| crystal | symmetry | system | method | remark | result | experimental value |
|---|---|---|---|---|---|---|
| potassium hexaboride | #221 | - | PBE | - | volume 10.8 Å³ per atom | - |
| Sr2Ag2TeSF2 | #99 | - | r2SCAN | - | electronic permittivity 5.21; ionic permittivity 10.6; refractive index 2.28; birefringence 0.272; reflectance below the gap 0.153; electronic polarisability 23.2 Å³ per formula unit | - |
| NaLiBe2P2 | P-3m1 | (11-20) surface, 9.1 Å film | LDA | - | surface electron affinity 3.46 eV | - |
| LaAgAs2 | #42 | - | r2SCAN | - | unscreened plasma energy of free electrons 3.00 eV; least unscreened plasma energy over polarisations 0.69 eV; lowest plasmon 13.80 eV; sunlight absorbed by an opaque piece 55 %; daylight through a 10 nm film 28 %; width of hyperbolic range 0.42 eV | - |
| K2CaMnCl6 | R-3 | - | r²SCAN+U+rVV10 | - | magnetic moment 0.00 μB per atom | - |
| niobium diselenide | #194 | - | r²SCAN+rVV10 | metallic, and in good metals electrons carry most of the heat | bulk over shear modulus 1.53; longitudinal sound speed 3.63 km/s; transverse sound speed 2.15 km/s; mean sound speed 2.38 km/s; Debye temperature 252 K; minimum lattice thermal conductivity 0.56 W/(m K) | NbSe2 (layered hexagonal, P63/mmc): Debye temperature 224 K (single crystal, calorimetric, specific heat) |
| Sc2SbSe | #59 | - | PBEsol+SOC | - | resistivity rise at 300 K 0.37 % per K; resistivity at 77 K 3.6 μΩ cm; resistivity of 8nm wire along best of three axes at 300 K 36 μΩ cm; current weighted mean free path at 300 K 7.6 nm; Drude lifetime at 300 K 17 fs; electronic thermal conductivity by Wiedemann Franz at 300 K 27 W/(m K) | - |
| rocksalt titanium carbide | #225 | +1.5% strain along [001], no Poisson relaxation | MEAM (force field) | - | lowest optical phonon at the zone centre (negative if imaginary) 671.6 cm⁻¹ | - |